Calculated properties

At the DFT-HSE06 level, C on Ge's site next to interstitial O in diamond-cubic Ge (space group Fd-3m) shows a net spin moment (charge 0) of 0 μB.

According to DFT-r2SCAN, Au₂Ni (space group I4/mmm, No. 139) has a reflectance (450 nm) of 56 %, a reflectance (550 nm) of 63 %, a reflectance (633 nm) of 67 % and a reflectance (650 nm) of 68 %.

At the r²SCAN+rVV10 shifted to the HSE06 gap level, Y₃ErTl₄S₈ (space group R3̄m, No. 166) (remark: 4f levels left out) shows a calculated onset above band gap of 1.33 eV, an onset of direct absorption at 10 per μm of 3.74 eV, a direct absorption at 589 nm of 0.00 per μm and an efficiency of an ideal solar cell 0.5 μm thick by direct absorption of 1.2 %.

According to DFT-r2SCAN, the point defect V_In× in In₈Ca₁₉N₇ (space group Fm3̄m, No. 225) (In-rich conditions) has a unrelaxed formation energy of 2.40 eV.

At the r²SCAN+rVV10 level, In₄ScCl₇ (space group C2/m, No. 12) shows a formation energy of -1.5 eV/atom.

At the DFT-r2SCAN level, half-Heusler VRuSb (space group F-43m) (remark: signs depend on the cell's orientation) shows a second-harmonic coefficient (d14) of 53.3 pm/V.

According to DFT (LDA), Sc₄SiGeS₂ (space group I4̄m2, No. 119) has a density of states within about 0.2 eV of the Fermi level of 0.235 states/eV per atom.

At the r²SCAN+rVV10 with HSE06 band edges level, the point defect Cd_Hg in Cd₂HgS₃ (space group Cmc2₁, No. 36) (defect formation energy minimized over growth conditions) (remark: Its formation energy is below zero at every Fermi level, so either the crystal takes up this defect in bulk, or a competing phase that would limit it isn't listed) shows a formation energy with Fermi level in mid gap of -0.11 eV.

At the DFT-r2SCAN level, ThBa₂S₄ (space group Pbam, No. 55) shows a net magnetic moment of 0.0 μB/atom.

At the DFT-r2SCAN level, RhCaSr₂O₆ (space group P2₁/c, No. 14) shows a mean electron effective mass of 1.10 m_e.

At the r²SCAN shifted to the HSE06 gap level, CuGaZrSe3 (space group Cmcm) shows a refractive index at long wavelengths of 3.56, an electronic permittivity of 12.7, a refractive index at 589 nm of 4.38, a birefringence at long wavelengths of 0.346, a birefringence at 589 nm of 0.746 and an onset of direct absorption at 1 per μm of 1.03 eV.

At the DFT-r2SCAN level, Mg₂Si₅N₈ (space group Cc, No. 9) shows an elastic constant (C46) of -2.2 GPa.

At the BEEF-vdW level, the point defect Al_Ge in ZrNi₂Ge₂ (space group I4/mmm, No. 139) (on 1 of 10 sublattice sites) shows a density of states within about 0.4 eV of the Fermi level of 0.675 states/eV per atom.

At the a hybrid's calculation of manganese's light (HSE06 ΔSCF on r²SCAN+U's structure, scaled to measurement) level, MgPtO3 (space group R-3) (remark: relaxed in a mixed state, so perhaps too high) shows an energy of Mn²⁺'s emission of 1.509 eV.

At the DFT-r2SCAN level, Ni₂BaS₄ (space group P2₁/m, No. 11) shows an energy above hull of 33 meV/atom, a cohesive energy of 4.30 eV/atom and a density of 4.46 g/cm³.

At the r²SCAN+U and HSE06 level, BaLaBiNiO6 (space group P1) (remark: signs depend on the cell's orientation) shows a piezoelectric stress coefficient (e11) of -0.66 C/m², a piezoelectric stress coefficient (e12) of -0.06 C/m², a piezoelectric stress coefficient (e13) of -0.33 C/m², a piezoelectric stress coefficient (e14) of 0.01 C/m², a piezoelectric stress coefficient (e15) of -0.06 C/m² and a piezoelectric stress coefficient (e16) of 0.18 C/m².